MnRhP in F-43m, cubic was studied in DFT (r2SCAN), where its V/N equals 15.2 Å3/atom.

SnSiGe2 in R3m, rhombohedral (+1% equibiaxial strain in (10-10)) was studied in DFT (PBEsol), where its average DOS within approximately ±0.2 eV of the Fermi level equals 0.058 states/eV per atom, its strain energy E_s equals 1.892 meV atom⁻¹ and its average in-plane normal stress (+ tensile, − compressive) equals 1.258 GPa.

Within DFT (r2SCAN), Mn3Ge2Te6 in P-31c, trigonal is found to have a formation energy of -0.34 eV atom⁻¹.

Within r2SCAN+D3(BJ), a two-dimensional crystal of SnO (tin(II) oxide) in Pmn21, orthorhombic (3-layer stack) is found to have a calculated band gap of 2.10 eV. When SnO (P4/nmm) is measured, the optical gap is 4.2 eV (nanostructure, 1 layer, electron energy-loss onset).